DFT results

Experimentally, HgSe (F-43m) has a Debye temperature of 151 K (from elastic constants, 10 MHz pulse-echo elastic constants). Within DFT-PBEsol, zinc-blende HgSe is found to have a longitudinal speed of sound in a polycrystal of 2.965 km/s, a transverse speed of sound in a polycrystal of 1.327 km/s and an elastic Debye temperature of 145.2 K.

When Cu (Fm-3m) is measured, the longitudinal speed of sound is 5010 m/s (298 K, rolled), the transverse speed of sound is 2.26 km/s (polycrystal, 293 K) and the Debye temperature is 310 K (fcc, X-ray diffraction). Cu was studied in EAM (force field), where its longitudinal speed of sound in a polycrystal equals 4.741 km/s, its transverse speed of sound in a polycrystal equals 2.277 km/s and its elastic Debye temperature equals 334.7 K.

Within DFT-PBEsol, Ir3Ag in No. 221 is found to have a longitudinal speed of sound in a polycrystal of 4.850 km/s, a transverse speed of sound in a polycrystal of 2.459 km/s and an elastic Debye temperature of 335.6 K.

OsSe2 in No. 205 was studied in DFT-PBEsol, where its longitudinal speed of sound in a polycrystal equals 5.519 km/s, its transverse speed of sound in a polycrystal equals 3.235 km/s and its elastic Debye temperature equals 411.3 K.

Within DFT-PBEsol, Cu4IBr3 in No. 215 is found to have a longitudinal speed of sound in a polycrystal of 3.557 km/s, a transverse speed of sound in a polycrystal of 1.568 km/s and an elastic Debye temperature of 185.5 K.

As measured, PbS (Fm-3m) has a longitudinal speed of sound of 3450 m/s (300 K, ultrasonic pulse-echo), a transverse speed of sound of 2.05 km/s (from the shear modulus and density) and a Debye temperature of 225 K (NaCl type, calorimetric). galena (PbS) in Fm-3m (started as rocksalt) was studied in PET-OMAD-S (machine-learned potential), where its longitudinal speed of sound in a polycrystal equals 3.354 km/s, its transverse speed of sound in a polycrystal equals 1.808 km/s and its elastic Debye temperature equals 203.5 K.

Experimentally, TaC (Fm-3m) at ambient pressure has a Debye temperature of 616 K (calorimetric, per gram-atom basis, average or preferred value, low-temperature heat capacity). rock-salt TaC (external pressure of 5 GPa) was studied in PET-OMAD-S (machine-learned potential), where its longitudinal speed of sound in a polycrystal equals 6.041 km/s, its transverse speed of sound in a polycrystal equals 3.295 km/s and its elastic Debye temperature equals 495.5 K.

Within DFT-PBEsol, O3-RhNaO2 (+1% isotropic strain within the (11-20) plane) is found to have a longitudinal speed of sound in a polycrystal of 5.921 km/s, a transverse speed of sound in a polycrystal of 3.334 km/s and an elastic Debye temperature of 497.7 K.

Measurements on Nb3Sb (Pm-3n) find a Debye temperature of 345 K (by calorimetry). Cr3Si-type Nb3Sb was studied in PET-OMat-S (machine-learned potential), where its longitudinal speed of sound in a polycrystal equals 5.032 km/s, its transverse speed of sound in a polycrystal equals 2.442 km/s and its elastic Debye temperature equals 307.1 K.

Experiment gives InP (F-43m) at ambient pressure a longitudinal speed of sound of 4.99 km/s and a transverse speed of sound of 3.1 km/s. Experiment gives InP (zincblende, F-43m) at ambient pressure a Debye temperature of 321 K (0 K). InP (external pressure of 4 GPa) was studied in PET-OMAD-S (machine-learned potential), where its longitudinal speed of sound in a polycrystal equals 4.953 km/s, its transverse speed of sound in a polycrystal equals 2.436 km/s and its elastic Debye temperature equals 282.1 K.

luzonite-type Ga3InP4 was studied in PET-OMAD-S (machine-learned potential), where its longitudinal speed of sound in a polycrystal equals 5.396 km/s, its transverse speed of sound in a polycrystal equals 2.990 km/s and its elastic Debye temperature equals 357.3 K.

ZnSiN2 in No. 156 (+2% isotropic strain within the (0001) plane) was studied in DFT-PBEsol, where its longitudinal speed of sound in a polycrystal equals 7.792 km/s, its transverse speed of sound in a polycrystal equals 4.385 km/s and its elastic Debye temperature equals 658.3 K.